First-principles data

At the DFT-r2SCAN level, fcc calcium (Fm-3m) (at 1 GPa) shows an electron-phonon coupling constant λ of 0.133 and an electrons' mean free path at 300 K of 21.29 nm.

According to DFT-PBEsol, TaMo (Cmmm) (on the lattice of WMo) has an electron-phonon coupling constant λ of 0.296 and an electrons' mean free path at 300 K of 15.79 nm.

According to DFT-r2SCAN, NaTl-type LiZn (Fd-3m) has an electron-phonon coupling constant λ of 0.429 and an electrons' mean free path at 300 K of 12.19 nm.

According to DFT-PBEsol, A15 Mo3Al (on the lattice of Mo3Ga) has an electron-phonon coupling constant λ of 0.290 and an electrons' mean free path at 300 K of 8.170 nm.

At the DFT-PBEsol level, osbornite (titanium mononitride) (at 6 GPa) shows an electron-phonon coupling constant λ of 0.643 and an electrons' mean free path at 300 K of 4.730 nm.

According to DFT-PBEsol, AuCu3-type YIn3 (Pm-3m) (at 4 GPa) has an electron-phonon coupling constant λ of 0.396 and an electrons' mean free path at 300 K of 11.20 nm.

According to DFT-PBEsol, cubic TiWMoAl intermetallic (F-43m) (remark: doubtful) has an electron-phonon coupling constant λ of 1.014 and an electrons' mean free path at 300 K of 1.359 nm.

According to DFT-r2SCAN, rock-salt tin antimonide (Fm-3m) has an electron-phonon coupling constant λ of 0.625 and an electrons' mean free path at 300 K of 9.692 nm. When SnSb (alloy, R-3m) is measured, the electron–phonon coupling constant is 0.52 (by McMillan's formula, inverted McMillan formula).

At the DFT-PBEsol level, AlB2-type TiB2 (P6/mmm) shows an electron-phonon coupling constant λ of 0.114 and an electrons' mean free path at 300 K of 41.18 nm.

According to DFT-PBEsol, fluorite-type cobalt disilicide (at 4 GPa) has an electron-phonon coupling constant λ of 0.365 and an electrons' mean free path at 300 K of 11.42 nm.

At the DFT-r2SCAN level, B2 ScAg (at 5 GPa) shows an electron-phonon coupling constant λ of 0.364 and an electrons' mean free path at 300 K of 5.661 nm.

According to DFT-r2SCAN, rock-salt zirconium mononitride has an electron-phonon coupling constant λ of 0.851 and an electrons' mean free path at 300 K of 4.749 nm. In the lab, ZrN (Fm-3m) shows an electron–phonon coupling constant of 0.67.

At the DFT-PBEsol level, tetragonal TiAgCuAl intermetallic (P4mm) (remark: doubtful) shows an electron-phonon coupling constant λ of 0.530.

At the DFT-r2SCAN level, L12 Ni3Ge (Pm-3m) (at 8 GPa) (remark: doubtful) shows an electron-phonon coupling constant λ of 0.112 and an electrons' mean free path at 300 K of 10.70 nm.

At the DFT-PBEsol level, ZrMo2 Laves phase (at 2.5 GPa) shows an electron-phonon coupling constant λ of 0.293 and an electrons' mean free path at 300 K of 9.580 nm.

According to DFT-PBEsol, cubic tungsten (W) (Im-3m) (remark: doubtful) has an electron-phonon coupling constant λ of 0.299. In the lab, it shows an electron–phonon coupling constant of 0.28 (bulk value).

According to DFT-r2SCAN, CsCl-type ruthenium aluminide has an electron-phonon coupling constant λ of 0.389 and an electrons' mean free path at 300 K of 8.740 nm.

At the DFT-PBEsol level, B2 PdCu (+1.5% biaxial strain in the (110) plane) shows an electron-phonon coupling constant λ of 0.130 and an electrons' mean free path at 300 K of 26.05 nm.

At the DFT-r2SCAN level, rock-salt HfC (Fm-3m) shows an electron-phonon coupling constant λ of 0.190 and an electrons' mean free path at 300 K of 24.55 nm.

According to DFT-PBEsol, trigonal tantalum niobium silicide TaNbSi (P3m1) (remark: doubtful) has an electron-phonon coupling constant λ of 0.593.

According to DFT-PBEsol, body-centered cubic rubidium (at 4.5 GPa) has an electron-phonon coupling constant λ of 0.096 and an electrons' mean free path at 300 K of 31.10 nm.

According to DFT-r2SCAN, CsCl-type MgAg (at 10 GPa) has an electron-phonon coupling constant λ of 0.177 and an electrons' mean free path at 300 K of 33.47 nm.

At the DFT-r2SCAN level, cubic potassium metal (K) (Im-3m) (-2.4% biaxial strain in the (110) plane, other dimensions held) shows an electron-phonon coupling constant λ of 0.086 and an electrons' mean free path at 300 K of 81.50 nm. In the lab, unstrained K (Im-3m) shows an electron–phonon coupling constant of 0.11 (point-contact (transport-like) lambda, free-electron model, point-contact spectroscopy).

According to DFT-r2SCAN, B1 scandium monoselenide (remark: doubtful) has an electron-phonon coupling constant λ of 3.018 and an electrons' mean free path at 300 K of 1.324 nm.

According to DFT-r2SCAN, γ-titanium aluminide (-2.4% uniaxial strain along [110]) has an electron-phonon coupling constant λ of 0.397 and an electrons' mean free path at 300 K of 5.838 nm.

According to DFT-r2SCAN, sudburyite (PdSb) (P63/mmc) (remark: doubtful) has an electron-phonon coupling constant λ of 0.531.

According to DFT-r2SCAN, cubic PtCu3 intermetallic (Pm-3m) (remark: doubtful) has an electron-phonon coupling constant λ of 0.126 and an electrons' mean free path at 300 K of 30.55 nm.

At the DFT-r2SCAN level, ZrW2 (Fd-3m) (+1% biaxial strain in the (110) plane) shows an electron-phonon coupling constant λ of 0.205 and an electrons' mean free path at 300 K of 15.93 nm.

At the DFT-r2SCAN level, B2 ScCd shows an electron-phonon coupling constant λ of 0.245 and an electrons' mean free path at 300 K of 6.742 nm.

According to DFT-PBEsol, cubic NbTa intermetallic (Pm-3m) (on the lattice of NbW) has an electron-phonon coupling constant λ of 1.012 and an electrons' mean free path at 300 K of 3.770 nm. Measurements on unstrained NbTa (alloy, Im-3m) find an electron–phonon coupling constant of 0.78 (by McMillan's formula, from measured Tc and Debye temperature).

At the DFT-PBEsol level, cubic trinickel silicide (Ni3Si) (Pm-3m) (remark: doubtful) shows an electron-phonon coupling constant λ of 0.109 and an electrons' mean free path at 300 K of 10.90 nm.

At the DFT-PBEsol level, L12 Zr3Al (at 4 GPa) shows an electron-phonon coupling constant λ of 0.399 and an electrons' mean free path at 300 K of 5.094 nm.